DFT results

Crystal, Space group, Method, Result, lab value
tetragonal CoPt₃, P4/mmm, PBEsol, elastic stiffness coefficient c12 147.6 GPa; elastic stiffness coefficient c13 209.3 GPa; elastic stiffness coefficient c33 360.1 GPa; elastic stiffness coefficient c44 113.8 GPa; max. atomic spin moment ms 1.945 μB; mL (most magnetic element) 0.066 μB, "CoPt3 (Cu3Au type, Pm-3m): ordered moment 1.64 μB (for Co, atomically ordered)"
MnPtCu2, I4/mmm, PBEsol, elastic stiffness coefficient c12 161.1 GPa; elastic stiffness coefficient c13 151.6 GPa; elastic stiffness coefficient c33 233.7 GPa; elastic stiffness coefficient c44 100.6 GPa; max. atomic spin moment ms 3.663 μB; ν_VRH 0.331, -
Cu3Au-type Mn₃Ge, -, PBEsol, elastic stiffness coefficient c12 202.0 GPa; elastic stiffness coefficient c44 140.3 GPa; max. atomic spin moment ms 1.672 μB; ν_VRH 0.357; vL (polycrystal) 6.014 km/s; S-wave velocity of the polycrystalline material 2.834 km/s, "ordered moment 0.87 μB (powder, for Mn, saturation magnetisation per Mn)"